Calculations on hexagonal RbSnSb (P63mc) with r2SCAN yield a formation energy of -0.43 eV per atom.

Calculations on Sc2ZrNi3Al3 (Amm2) with r2SCAN yield a nearest neighbours (Ni–Al) of 2.43 Å, a nearest neighbours (Zr–Ni) of 2.68 Å and a nearest neighbours (Sc–Ni) of 2.71 Å.

With r2SCAN+U, we obtain for the (11-3) surface of Y2AlCrO6 (P21/c) (ending in O over 3 O) a moment within spheres of topmost atoms (Cr) of 2.30 μB.

Calculations on HfPd5Sn (P4/mmm) with HSE06 yield a calculated band gap of 0.00 eV.

Calculations on InTaO4 (C2/m) with HSE06 yield an electronic permittivity of 3.71, a refractive index of 1.93, a birefringence of 0.076, a reflectance below the gap of 0.100 and an electronic polarisability of 9.68 Å³ per formula unit.

With r2SCAN+rVV10, we obtain for hexagonal VW3Se8 (P-6m2) (at 300 K) a median speed (heat carriers along the worst direction) of 1.2 km/s and a median lifetime (heat carriers along the worst direction) of 150 ps.

Calculations on Cr2MnZn (P4mm) with r2SCAN yield a resistivity times mean free path along worst axis of 488 ×10⁻¹⁶ Ω m².

With r2SCAN+rVV10, we obtain for rhombohedral Bi6GeTe10 (R-3m) a highest longitudinal phonon frequency at gamma of 152 cm-1, a mean phonon frequency of 83 cm-1, a Debye temperature of the mean phonon frequency of 160 K and an isochoric specific heat at 298 K of 0.160 J/(g K).

As measured, unstrained Fe3Ga (Fm-3m) has an ordered moment of 2.5 μB (for Fe). With r2SCAN, we obtain for L12 Fe3Ga (Pm-3m) (+2% biaxial strain in the (001) plane) a density of states within about 0.2 eV of the Fermi level of 0.414 states/eV per atom, a mean Fermi velocity of 3.657 10⁵ m/s, a spin polarisation near the Fermi level of -37.19 %, a largest spin moment on one atom of 2.617 μB, an energy relative to the unstrained cell of 1.983 meV/atom and a mean in-plane stress, positive in tension of 1.365 GPa.

With r2SCAN+rVV10, we obtain for R-3m NiBr2(0001) with a P63/mmc Mg(0001) overlayer (remark: this method failed a lab check: work of separation) a work of separation of 0.311 J/m².

In experiments on ScCo2Sn (Fm-3m), the volume is 14.81 Å³/atom (diffraction). Calculations on tetragonal ScCo2Sn (P4/mmm) with r2SCAN yield a volume of 15.0 Å³ per atom.

Measurements on As2Se3 (amorphous) find an optical gap of 1.75 eV (approximate). Measurements on As2Se3 (phase not stated) find a smallest direct gap of 2.2 eV (single crystal, optical absorption and photoconduction). With HSE06, we obtain for monoclinic arsenic selenide (Cc) a calculated least direct gap of 1.93 eV and a calculated band gap with spin-orbit coupling of 1.85 eV.

Calculations on triclinic ordered Sr1.5Ca0.5N2H (P1) with PBEsol yield a formation energy of -0.65 eV per atom.

With r2SCAN, we obtain for orthorhombic SrIrAl3 (Imma) a nearest neighbours (Ir–Al) of 2.43 Å and a nearest neighbours (Sr–Al) of 3.37 Å.

With r2SCAN, we obtain for tetragonal ZrPd5Si (P4/mmm) a formation energy of -0.79 eV per atom.

Calculations on InB3Sb2As2 (Amm2) with r2SCAN yield a longest distance from In to its first shell of neighbours of 2.652 Å.

Calculations on Mg5Pd2Zn5 (Immm) with r2SCAN yield a plasma frequency of 5.87 eV, a rms Fermi velocity of 9.31 ×10⁵ m/s, a resistivity times mean free path of 14.0 ×10⁻¹⁶ Ω m², a lowest plasma frequency of 5.25 eV, a highest plasma frequency of 6.73 eV and a resistivity times mean free path along best axis of 11.0 ×10⁻¹⁶ Ω m².

With r2SCAN+U, we obtain for monoclinic vanadium(III) oxyfluoride (P21) a rms displacement at 298 K (V, a) of 0.066 Å, a rms displacement at 298 K (V, b) of 0.065 Å, a rms displacement at 298 K (V, c) of 0.058 Å, a rms displacement at 298 K (O, a) of 0.083 Å, a rms displacement at 298 K (O, b) of 0.080 Å and a rms displacement at 298 K (O, c) of 0.068 Å.

With r2SCAN with HSE06 band edges, we obtain for the SiGe(100)/TiSi interface an electron barrier of 0.67 eV and a hole barrier of 0.37 eV.

With r2SCAN, we obtain for monoclinic Mg16Al12F (Cm) a mean Bader charge (Mg) of 1.38 e, a mean Bader charge (Al) of -1.75 e and a mean Bader charge (F) of -1.11 e.

Calculations on Ba2ScPd3As4 (P-4m2) with r2SCAN yield a resistivity times mean free path along worst axis of 167 ×10⁻¹⁶ Ω m².

Calculations on TiIr2 (Cmmm) with r2SCAN yield a lowest optical phonon at the zone centre (negative if imaginary) of 85.97 cm⁻¹.

With r2SCAN, we obtain for monoclinic CaLa4Ru2 (P21/m) a net magnetic moment of 0.08 μB per atom.

Calculations on hexagonal Sr5Mg19Si12 (P-62m) with r2SCAN yield a mean Bader basin volume (Sr) of 20.6 Å³, a mean Bader basin volume (Mg) of 7.2 Å³ and a mean Bader basin volume (Si) of 46.5 Å³.

Calculations on triclinic LiV4OF11 (P1) with r2SCAN+U yield a mean field temperature of 306 K, a Curie Weiss temperature of 190 K and a magnon bandwidth of 164 meV.

With r2SCAN+rVV10, we obtain for I-42d MgGeAs2(001) on F-43m CuI(100) (remark: not checked against measurements) a valence offset (film less substrate) of -0.98 eV and a conduction offset (film less substrate) of -1.30 eV.

With PBEsol, we obtain for orthorhombic barium zinc oxysulfide (Cmcm) a lowest optical phonon at the zone centre (negative if imaginary) of 70.31 cm⁻¹, a mean lattice thermal conductivity at 300 K of 2.870 W/(m K) and a mean lattice thermal conductivity at 300 K with a single isotope of each element of 2.887 W/(m K).

Calculations on trigonal TlNpSnBr6 (P-31c) with r2SCAN+U yield an electrons per atom (filled shells, Tl 6s) of 2.0, a band centre from the valence band top (filled shells, Tl 6s) of -4.28 eV, an electrons per atom (filled shells, Tl 6p) of 0.7, an electrons per atom (filled shells, Np 6d) of 1.7, an electrons per atom (filled shells, Np 5f) of 4.2 and a band centre from the valence band top (filled shells, Np 5f) of -0.40 eV.

Calculations on cubic W6NiGa (Pm-3) (+3.6% biaxial strain in the (110) plane) with PBEsol yield a calculated band gap of 0.00 eV.

With r2SCAN+rVV10, we obtain for cubic ordered PbSe0.75S0.25 (Pm-3m) (remark: without spin-orbit coupling) a calculated band gap of 0.40 eV.

With r2SCAN+rVV10, we obtain for amorphous zinc indium gallium oxide (Zn0.45In0.4Ga0.15O1.275) (remark: a learned potential made the glass) a density of 6.091 g/cm³, a Young's modulus of 104 GPa, a mean coordination of the cations of 4.78, a mean bond length of 2.053 Å and a formation energy of -1.71 eV/atom.

Calculations on tetragonal LaMgCuSn2 (I-4m2) with r2SCAN yield a field gradient Vzz (La) of 4.58 ×10²¹ V/m², a field gradient's asymmetry (La) of 0.00, a quadrupole coupling size (La) of 22.8 MHz, a highest NQR line (La) of 4.89 MHz, a field gradient Vzz (Mg) of -0.71 ×10²¹ V/m² and a field gradient's asymmetry (Mg) of 0.00.